crystal; symmetry; case; method; result; measured
CuInSn; #131; -; GGA-PBEsol; "lowest optical phonon at the zone centre (negative if imaginary) 64.59 cm⁻¹; resistivity from phonons at 300 K (in the basal plane) 7.291 μΩ cm; resistivity from phonons at 300 K (along c) 8.119 μΩ cm; electron-phonon coupling constant λ 0.389; electrons' mean free path at 300 K 13.74 nm"; -
GaSnSe3; P-31m; -0.75% biaxial strain in the (0001) plane; r2SCAN+D3(BJ); lowest optical phonon at the zone centre (negative if imaginary) 37.84 cm⁻¹; -
ordered Mg0.5Zn0.5KF3; #225; -; SevenNet-l3i5 (machine-learned potential); lowest optical phonon at the zone centre (negative if imaginary) 68.82 cm⁻¹; -
LaOsSi3; #107; -1% biaxial strain in the (001) plane; r²SCAN; lowest optical phonon at the zone centre (negative if imaginary) 122.8 cm⁻¹; -
C5H5NTe3; #2; -; rVV10; lowest optical phonon at the zone centre (negative if imaginary) 18.17 cm⁻¹; -
AuPbBi; #156; on the lattice of AuSnBi; PET-OMat-S (machine-learned potential); lowest optical phonon at the zone centre (negative if imaginary) 75.87 cm⁻¹; -
chalcostibite CuSbS2; Pnma; -; r²SCAN; "lowest optical phonon at the zone centre (negative if imaginary) 35.18 cm⁻¹; mean lattice thermal conductivity at 300 K 3.156 W/(m K); mean lattice thermal conductivity at 300 K with a single isotope of each element 3.165 W/(m K)"; thermal conductivity 1.5 W/(m K) (300 K)
Mg3Zn4O7; #160; -; r²SCAN; "lowest optical phonon at the zone centre (negative if imaginary) 47.61 cm⁻¹; mean electronic relative permittivity 3.614; long-wavelength refractive index (mean over directions) 1.901"; -
RbCu3SSe; #156; -; PET-OMAD-S (machine-learned potential); lowest optical phonon at the zone centre (negative if imaginary) 57.94 cm⁻¹; -
Nb2Fe3Sn2; #160; on the lattice of Nb2Ru3Sn2; GGA-PBEsol; lowest optical phonon at the zone centre (negative if imaginary) 109.7 cm⁻¹; -
ordered In0.5Ga0.5S0.5Se0.5; #8; -; MACE-MPA-0+D3(BJ) (machine-learned potential); lowest optical phonon at the zone centre (negative if imaginary) 74.49 cm⁻¹; -
Be2ZnCdS4; Pc; on the lattice of Be2ZnCdSe4; GGA-PBEsol; lowest optical phonon at the zone centre (negative if imaginary) 67.87 cm⁻¹; -
MoTiSiGe3; #5; -2.25% biaxial strain in the (010) plane, other dimensions held; GGA-PBEsol; lowest optical phonon at the zone centre (negative if imaginary) 130.7 cm⁻¹; -
Y2H2SeS3; #6; -; rVV10; lowest optical phonon at the zone centre (negative if imaginary) 60.64 cm⁻¹; -
RuPt; P4/mmm; +2.25% shear strain between [100] and [001]; GAM; lowest optical phonon at the zone centre (negative if imaginary) 166.8 cm⁻¹; -
Ta2NiIrPt2Zn2; #21; -1.6% biaxial strain in the (001) plane; GGA-PBEsol; lowest optical phonon at the zone centre (negative if imaginary) 74.06 cm⁻¹; -